crystal  symmetry  system  theory  result  lab value
Na₂CuFe₂O₆  C2  -  DFT (r2SCAN)  calculated least direct gap 0.24 eV  -
calcium chloride iodide (CaICl)  Pmn2₁  -  r²SCAN+rVV10  change of the mean refractive index with pressure 22.23 10⁻³ per GPa; largest stress-optic coefficient 14.8 per TPa; largest acousto-optic figure of merit for longitudinal sound 20.3 10⁻¹⁵ s³/kg  -
ScNi₂B₂  I4/mmm  -  DFT (r2SCAN)  energy of formation -0.61 eV/atom  -
NbWS2Se2  Cm  sheet, 1 layer  DFT (LDA)  density of states within about 0.2 eV of the Fermi level 0.656 states/eV per atom  -
ZrSe2S  P21/m  -  HSE06+D3  energy of formation -1.29 eV/atom  -
Pt₃SiH₃  P3̄m1  -  DFT-PBEsol  energy of formation -0.15 eV/atom  -
RbNaMn₂P₂  P4mm  -  DFT (r2SCAN)  volume 23.1 Å³/atom  -
lithium scandium oxide (LiScO₂)  I4₁/amd  -  the Bethe-Salpeter equation (on r²SCAN's bands)  binding energy of the lowest singlet exciton by the Bethe-Salpeter equation 0.524 eV; height of the first bright exciton above the lowest singlet 239 meV; separation of the lowest singlet from the first that isn't dark 239 meV; height of the lowest singlet exciton above the lowest triplet 31.4 meV  -
Li₃CrV₂O₆  C2/m  -  r²SCAN+U  density 4.22 g/cm³; energy above competing phases 1 meV/atom  -
ThRuSn  Pnma  -  r²SCAN, from the Fermi surface  mean plasma frequency 1.78 eV  -
zinc blende beryllium selenide  -  at 6 GPa  DFT-PBEsol  volume 15.9 Å³/atom  -
NiAs-type SnCu  P6₃/mmc  -1.2% biaxial strain in the (0001) plane  DFT-PBEsol  resistivity times mean free path, ρλ (in the basal plane) 8.373 10⁻¹⁶ Ω m²; resistivity times mean free path, ρλ (along c) 10.42 10⁻¹⁶ Ω m²; energy relative to the unstrained cell 3.386 meV/atom; mean in-plane stress, positive in tension -2.372 GPa  -
Na₃LaO₃  Pm3̄m  -  DFT (r2SCAN)  volume 16.4 Å³/atom  -
copper(II) diphosphate (Cu₂P₂O₇)  Imm2  -  DFT (r2SCAN)  volume 13.8 Å³/atom  Cu2P2O7 (C2/m): volume = 10.91 Å³/atom (diffraction)
trilithium tantalate (Li₃TaO₄)  C2/m  -  DFT (r2SCAN)  volume 9.2 Å³/atom  Li3TaO4 (C2/c): volume = 9.43 Å³/atom (293 K, diffraction)
vacancy-ordered double perovskite cesium hexaiodoplatinate(IV)  -  -  PET-MAD-S 1.6 (machine-learned potential)  longitudinal speed of sound in a polycrystal 1.793 km/s; transverse speed of sound in a polycrystal 1.049 km/s; elastic Debye temperature 99.33 K  -